At the HSE06+D3(BJ) level, CN6O (Pnma) (+0.75% biaxial strain in the (001) plane) shows a calculated band-gap energy of 4.90 eV.

At the hybrid DFT (HSE06) level, triclinic Ba2Br2Cu2O11Te4 (P-1) shows a calculated band-gap energy of 2.99 eV.

According to DFT-PBEsol, orthorhombic Cu4Hf3Rh4Zn4Zr (I222) has a calculated band-gap energy of 0.00 eV.

According to DFT (r2SCAN), orthorhombic ScSnTi2 (Cmcm) has a calculated band-gap energy of 0.00 eV.

According to hybrid DFT (HSE06), trigonal LiO6TeV (P-31c) has a calculated band-gap energy of 2.84 eV.

According to hybrid DFT (HSE06), monoclinic CeK2S4U (P2/m) has a calculated band-gap energy of 0.71 eV.

At the B3LYP level, tetragonal lanthanum copper oxysulfide (P4/nmm) (on the r2SCAN structure) shows a calculated band-gap energy of 3.31 eV. Experiment gives it a band gap of 3.14 eV (tetragonal layered LaCuOS-type, powder, optical absorption edge).

According to hybrid DFT (HSE06), orthorhombic Ag3Mg5 (Cmmm) has a calculated band-gap energy of 0.00 eV.

At the hybrid DFT (HSE06) level, trigonal CoF6MgPb (P-31c) shows a calculated band-gap energy of 5.05 eV.

According to hybrid DFT (HSE06), monoclinic FO3VZn (C2/m) has a calculated band-gap energy of 4.09 eV.

At the r2SCAN+rVV10 level, triclinic C20H22Cl2CuN2O2 (P-1) shows a calculated band-gap energy of 1.56 eV.

At the DFT (r2SCAN) level, rhombohedral Al3B4N7 (R3m) (+1% uniaxial strain along [11-20]) shows a calculated band-gap energy of 3.65 eV.